Computed values

formula, symmetry, case, theory, result, experiment
Ga3P2As, P3m1, -, PBEsol, lowest zone-center optical phonon frequency (negative if imaginary) 60.90 cm-1; orientation-averaged linear thermal expansion coefficient αL(300 K) 5.162 10⁻⁶/K; basal-plane linear expansion coefficient α⊥ at 300 K 5.051 10⁻⁶/K; αc at 300 K 5.382 10⁻⁶/K; Gruneisen gamma at 300 K 0.694; isobaric heat capacity at 300 K 134.40 J/(mol K), -
NiCu2Al, P2/m, -, PBEsol, lowest zone-center optical phonon frequency (negative if imaginary) 93.80 cm-1; orientation-averaged linear thermal expansion coefficient αL(300 K) 12.87 10⁻⁶/K; Gruneisen gamma at 300 K 1.917; isobaric heat capacity at 300 K 94.88 J/(mol K); entropy at 298.15 K 117.48 J/(mol K), -
NaZnAs, P4/nmm, -, PET-OMAD-S (machine-learned potential), lowest zone-center optical phonon frequency (negative if imaginary) 74.39 cm-1; orientation-averaged linear thermal expansion coefficient αL(300 K) 27.79 10⁻⁶/K; basal-plane linear expansion coefficient α⊥ at 300 K 31.88 10⁻⁶/K; αc at 300 K 19.61 10⁻⁶/K; Gruneisen gamma at 300 K 1.650; isobaric heat capacity at 300 K 74.88 J/(mol K), -
BeMgZnTe3, P3m1, -, PET-OMAD-S (machine-learned potential), lowest zone-center optical phonon frequency (negative if imaginary) 34.94 cm-1; orientation-averaged linear thermal expansion coefficient αL(300 K) 7.620 10⁻⁶/K; basal-plane linear expansion coefficient α⊥ at 300 K 7.814 10⁻⁶/K; αc at 300 K 7.231 10⁻⁶/K; Gruneisen gamma at 300 K 0.751; isobaric heat capacity at 300 K 138.36 J/(mol K), -
AgCuAl2, R3m, -, PBEsol, lowest zone-center optical phonon frequency (negative if imaginary) 81.99 cm-1; orientation-averaged linear thermal expansion coefficient αL(300 K) 18.49 10⁻⁶/K; Gruneisen gamma at 300 K 2.313; isobaric heat capacity at 300 K 97.68 J/(mol K); entropy at 298.15 K 132.04 J/(mol K), -
RbLiS, P4/nmm, -, PET-OMAD-S (machine-learned potential), lowest zone-center optical phonon frequency (negative if imaginary) 74.81 cm-1; orientation-averaged linear thermal expansion coefficient αL(300 K) 29.11 10⁻⁶/K; basal-plane linear expansion coefficient α⊥ at 300 K 35.11 10⁻⁶/K; αc at 300 K 17.12 10⁻⁶/K; Gruneisen gamma at 300 K 1.370; isobaric heat capacity at 300 K 71.10 J/(mol K), -
C40 vanadium disilicide (VSi2), -, -, PET-OMAD-S (machine-learned potential), lowest zone-center optical phonon frequency (negative if imaginary) 165.4 cm-1; orientation-averaged linear thermal expansion coefficient αL(300 K) 8.120 10⁻⁶/K; Gruneisen gamma at 300 K 1.534; isobaric heat capacity at 300 K 63.42 J/(mol K); entropy at 298.15 K 56.40 J/(mol K), "linear thermal expansion coefficient = 11 10⁻⁶/K (hexagonal), heat capacity = 63.45 J/(mol K) (298.15 K), standard entropy = 14 cal/(mol K) (298 K)"
sodium titanium disulfide (NaTiS2), R-3m, -, PBEsol, lowest zone-center optical phonon frequency (negative if imaginary) 153.7 cm-1; orientation-averaged linear thermal expansion coefficient αL(300 K) 16.60 10⁻⁶/K; basal-plane linear expansion coefficient α⊥ at 300 K 17.48 10⁻⁶/K; αc at 300 K 14.83 10⁻⁶/K; Gruneisen gamma at 300 K 1.539; isobaric heat capacity at 300 K 94.20 J/(mol K), -
GaInAs2, P-4m2, -, PBEsol, lowest zone-center optical phonon frequency (negative if imaginary) 45.86 cm-1; orientation-averaged linear thermal expansion coefficient αL(300 K) 5.947 10⁻⁶/K; Gruneisen gamma at 300 K 0.705; isobaric heat capacity at 300 K 94.64 J/(mol K); entropy at 298.15 K 145.32 J/(mol K), -
tetragonal palladium oxide (PdO), -, -, PBEsol, lowest zone-center optical phonon frequency (negative if imaginary) 157.9 cm-1; basal-plane linear expansion coefficient α⊥ at 300 K 4.969 10⁻⁶/K; Gruneisen gamma at 300 K 1.089; isobaric heat capacity at 300 K 38.48 J/(mol K); entropy at 298.15 K 40.54 J/(mol K), "linear thermal expansion coefficient = 6.7 10⁻⁶/K (tetragonal, along a, 293 to 1023 K), heat capacity = 31.4 J/(mol K) (298 K), standard entropy = 38.94 J/(mol K) (298 K)"
chalcopyrite LiGaTe2, I-42d, at 0.5 GPa, PBEsol, lowest zone-center optical phonon frequency (negative if imaginary) 40.13 cm-1; orientation-averaged linear thermal expansion coefficient αL(300 K) 8.246 10⁻⁶/K; Gruneisen gamma at 300 K 0.585; isobaric heat capacity at 300 K 93.04 J/(mol K); entropy at 298.15 K 153.08 J/(mol K), "LiGaTe2 (chalcopyrite, I-42d) at ambient pressure: linear thermal expansion coefficient = 9.8 10⁻⁶/K (303 to 563 K, variable-temperature powder XRD)"
MgZnO2, R3m, -, PBEsol, lowest zone-center optical phonon frequency (negative if imaginary) 117.2 cm-1; orientation-averaged linear thermal expansion coefficient αL(300 K) 4.724 10⁻⁶/K; Gruneisen gamma at 300 K 0.702; isobaric heat capacity at 300 K 76.80 J/(mol K); entropy at 298.15 K 73.72 J/(mol K), -
CdTl2Te4, I-4, -, PET-OMAD-S (machine-learned potential), lowest zone-center optical phonon frequency (negative if imaginary) 39.44 cm-1; orientation-averaged linear thermal expansion coefficient αL(300 K) 8.643 10⁻⁶/K; Gruneisen gamma at 300 K 0.550; isobaric heat capacity at 300 K 172.13 J/(mol K); entropy at 298.15 K 358.40 J/(mol K), -
AlB2-type tantalum diboride (TaB2), P6/mmm, -, PET-OMAD-S (machine-learned potential), lowest zone-center optical phonon frequency (negative if imaginary) 388.9 cm-1; orientation-averaged linear thermal expansion coefficient αL(300 K) 7.498 10⁻⁶/K; basal-plane linear expansion coefficient α⊥ at 300 K -3.187 10⁻⁶/K; αc at 300 K 28.87 10⁻⁶/K; Gruneisen gamma at 300 K 1.949; isobaric heat capacity at 300 K 50.94 J/(mol K), "linear thermal expansion coefficient = 8.2 10⁻⁶/K, linear thermal expansion coefficient = 5.85 10⁻⁶/K (polycrystal, in the basal plane, 298 to 1023 K, high-temperature X-ray diffraction), linear thermal expansion coefficient = 7.14 10⁻⁶/K (polycrystal, along c, 298 to 1023 K, high-temperature X-ray diffraction), heat capacity = 48.12 J/(mol K) (298.15 K)"
trigonal magnesium arsenide (Mg3As2), -, -, PET-OMAD-S (machine-learned potential), lowest zone-center optical phonon frequency (negative if imaginary) 109.2 cm-1; orientation-averaged linear thermal expansion coefficient αL(300 K) 17.74 10⁻⁶/K; basal-plane linear expansion coefficient α⊥ at 300 K 16.95 10⁻⁶/K; αc at 300 K 19.33 10⁻⁶/K; Gruneisen gamma at 300 K 1.562; isobaric heat capacity at 300 K 118.85 J/(mol K), -
L12 Pd3Ti, Pm-3m, -, PBEsol, lowest zone-center optical phonon frequency (negative if imaginary) 143.9 cm-1; orientation-averaged linear thermal expansion coefficient αL(300 K) 10.06 10⁻⁶/K; Gruneisen gamma at 300 K 2.295; isobaric heat capacity at 300 K 97.44 J/(mol K); entropy at 298.15 K 132.20 J/(mol K), -